Calculated properties

When 1T-SnS2 ((0001) plane strained biaxially by +1.6%) is calculated with PBE+D3(BJ), the shear modulus (VRH average) is 22.38 GPa, the Young's modulus E in the Hill approximation is 54.78 GPa, the C11 is 114.0 GPa, the C12 is 28.85 GPa and the C13 is 13.85 GPa. When the (11-20) face of rosiaite (PbSb2O6) (film thickness 5.4 Å) is calculated with r2SCAN meta-GGA, the E_vac − E_VBM is 7.25 eV. We ran DFT (PBE) on TiSi3C4 [P-4m2] ((001) plane strained biaxially by +1%) and found that its V/N is 11.4 Å³ per atom. We ran r2SCAN meta-GGA on Cs2MgF4 [I4/mmm] and found that its D_calc is 4.72 g/cc and its energy of cohesion is 4.28 eV atom⁻¹. We ran DFT (PBEsol) on Ni3CdP [Pm-3m] and found that its D_calc is 7.532 g/cc, its average nearest-neighbor distance ⟨d_NN⟩ is 2.236 Å, its unit cell dimension a is 4.130 Å and its average distance from the P site to its 6 nearest neighbors is 2.065 Å. We ran r2SCAN meta-GGA on CsHS2O7 [P-1] and found that its magnetic moment is 0.00 μB/atom. We ran DFT (PBE) on fcc ScH2 and found that its electronic density of states near the Fermi level (within about 0.2 eV) is 0.241 states/eV per atom and its mean Fermi velocity ⟨v_F⟩ is 5.490 10⁵ m/s. We ran linear response in PBEsol on Ba2SnSb2 [Immm] and found that its λ_e-ph is 0.75. When Te3Cl2 [P2_1/c] is calculated with r²SCAN+D4, the calculated Kane energy parameter of the lowest vertical band-to-band transition is 0.29 eV. Measurements on AgBiSe2 (R-3m) find a volume of 24.77 Å³/atom (diffraction). When AgBiSe2 [I4_1/amd] is calculated with r²SCAN+rVV10, the V/N is 24.6 Å³ per atom. We ran DFT (PBE) on rock-salt MgSe [Fm-3m] and found that its C44 is 42.32 GPa, its Voigt-Reuss-Hill Poisson ratio ν_VRH is 0.222, its polycrystalline P-wave velocity is 5.324 km s⁻¹, its speed of sound (shear waves, polycrystal) is 3.183 km s⁻¹ and its θ_D^el is 380.8 K. When Mg2Ga2Al [Fdd2] is calculated with r2SCAN meta-GGA, the V/N is 19.0 Å³ per atom. When Cs2Te2S [P2_1] is calculated with r²SCAN+rVV10, the D_calc is 4.55 g/cc, the energy relative to competing phases is 20 meV per atom and the energy of cohesion is 2.89 eV atom⁻¹. Experiment gives Cu3Sn (ε) a formation enthalpy of -31 kJ/mol (298 K). When Cu3Sn [P63/mmc] is calculated with r2SCAN meta-GGA, the formation enthalpy is 0.03 eV atom⁻¹. When K2AgAs3Se6 [P2_1/c] is calculated with r²SCAN+rVV10, the magnetic moment is 0.00 μB/atom. When a two-dimensional structure of Tl2O [R-3m] (4 monolayers) is calculated with PET-OMat-S+D3(BJ) (machine-learned potential), the cleavage energy is 0.40 J m-2. We ran r2SCAN meta-GGA on CdTi(BO3)2 [P312] and found that its V/N is 10.2 Å³ per atom. When Be2C [Fm-3m] (-0.8% [111] uniaxial strain) is calculated with HSE06 hybrid DFT, the calculated minimum vertical band gap is 5.091 eV. When chalcopyrite MnGeP2 is calculated with r²SCAN+rVV10, the V/N is 20.4 Å³ per atom. When Li8SeS3 [Pm-3m] is calculated with DFT (PBEsol), the hole effective mass m_h* harmonically averaged over directions is 0.656 mₑ, the shear modulus (VRH average) is 31.71 GPa, the Young's modulus E in the Hill approximation is 75.31 GPa, the maximum zone-centre phonon frequency ω_max of the modelled cell is 507.0 cm⁻¹, the mixing energy relative to Li2S and Li2Se in the Fm-3m structure is 5.031 meV per atom and the Voigt-Reuss-Hill Poisson ratio ν_VRH is 0.188. We ran r2SCAN meta-GGA on LiEuS2 [R-3m] and found that its D_calc is 4.32 g/cc, its energy relative to competing phases is 82 meV per atom, its energy of cohesion is 4.19 eV atom⁻¹ and its DOS at E_F is 0.59 per eV per atom. When ScAlN2 [P3m1] is calculated with PET-MAD-S 1.6 (machine-learned potential) (remark: without LO-TO splitting), the maximum zone-center phonon frequency (no LO-TO splitting) is 705 cm⁻¹. When MgCd2ZnTe4 [Pm] (at p = 3 GPa) is calculated with HSE06@PBE, the calculated band gap is 2.03 eV. We ran DFT (PBE) on NaLi3Br4 [Pm-3m] and found that its V/N is 22.8 Å³ per atom.